Simulation summary

With OFR2, we obtain for Ba2AlNbO6 (space group Fm-3m) a calculated band gap of 3.13 eV.
Calculations on Mg2ZnF6 (space group P42/mnm) with HSE06 yield a calculated least direct gap of 8.27 eV.
Calculations on Mn2FeNi (space group P4mm) with r2SCAN yield a volume of 12.7 Å³/atom.
Calculations on InGa (space group C2/m) with r2SCAN yield an energy of formation of 0.06 eV/atom.
Calculations on SrMgZn2Al2 (space group P-3m1) with r2SCAN yield a states at the Fermi level of 0.35 per eV per atom.
Calculations on Pm-3m LaMg(110) on Cc Cu2SnS3(010) with r2SCAN+rVV10 (remark: this method failed a lab check: work of separation) yield a work of separation of 3.15 J/m².
Calculations on electrons in SrGaSn (space group P63/mmc) with r2SCAN with spin–orbit coupling (remark: The undoped crystal's own electrons and holes change the coefficient by 10 μV/K or more up to 10²¹ per cm³ at 300 K, up to 10²¹ at 600 K and up to 10²¹ at 900 K, and the second set's often at heavier doping and lower temperature too. Those values hang on the overlap, and on giving electrons and holes the same relaxation time. r2SCAN can close a real gap. HSE06 gives these bands no gap) yield a Seebeck coefficient at 600 K (doping 1e+18 per cm³) of -24 μV/K, a Seebeck coefficient at 600 K (doping 1e+19 per cm³) of -24 μV/K, a Seebeck coefficient at 600 K (doping 1e+20 per cm³) of -25 μV/K and a Seebeck coefficient at 600 K (doping 1e+21 per cm³) of -33 μV/K.
Calculations on Fe3Ni (space group Immm) with PBEsol (remark: doubtful) yield a density of states within about 0.2 eV of the Fermi level of 1.081 states/eV per atom.
Calculations on SrPdO3 (space group Pnma) with r2SCAN yield an electrons per atom (filled shells, Pd 4d) of 7.9, a band centre from the valence band top (filled shells, Pd 4d) of -3.73 eV, an electrons per atom (filled shells, O 2p) of 5.0 and a band centre from the valence band top (filled shells, O 2p) of -2.37 eV.
Calculations on CsBr2Cl4 (space group I-42d) with r2SCAN+rVV10 yield a nearest neighbours (Br–Cl) of 2.36 Å and a nearest neighbours (Cs–Cl) of 3.47 Å.
With r2SCAN, we obtain for Sc4Rh2PdZn (space group R-3m) a field gradient Vzz (Zn) of 0.00 ×10²¹ V/m².
Calculations on LaZnAuAg (space group R3m) with mBEEF yield a volume of 22.3 Å³/atom.
Calculations on Ca2PtInO6 (space group P21/c) with r2SCAN yield an elastic constant (C44) of 76.2 GPa, an elastic constant (C55) of 52.7 GPa, an elastic constant (C66) of 68.8 GPa, an elastic constant (C15) of -1.2 GPa, an elastic constant (C25) of 1.7 GPa and an elastic constant (C35) of -2.6 GPa.
Calculations on the (010) KPr(SO4)2 surface (space group P-1) (O-terminated, with O and K beneath, from the bulk band edges) with HSE06 (remark: 4f levels left out) yield a surface ionization energy of 8.44 eV.
Calculations on Fe6Si (space group R-3m) with PBEsol yield a plasma energy (carriers by spin, majority) of 2.9 eV, a states at Fermi level (carriers by spin, majority) of 0.67 per eV per atom, an electron phonon coupling lambda (carriers by spin, majority) of 0.32, a transport electron phonon coupling (carriers by spin, majority) of 0.33, a plasma energy (carriers by spin, minority) of 2.0 eV and a states at Fermi level (carriers by spin, minority) of 0.25 per eV per atom.
Measurements on ZnO2 (Pa-3) find a bulk modulus of 174 GPa (nanostructure, compression to 36 GPa at room temperature). Calculations on pyrite-type ZnO2 with r2SCAN yield a highest mode slope of 3.4 cm-1/GPa, a highest mode Gruneisen parameter of 0.63, a least Gruneisen parameter of modes from 50 cm-1 of 0.1 and a bulk modulus of 164 GPa.